The measured ionization energy of aluminum is 5.99 eV.

Silicon's ionization energy is 8.15 eV.

The ionization energy of the phosphorus atom is 10.49 eV.

The ionization energy of the sulfur atom is 10.36 eV.

The element chlorine has an ionization energy of 12.97 eV.

The element argon has an ionization energy of 15.76 eV.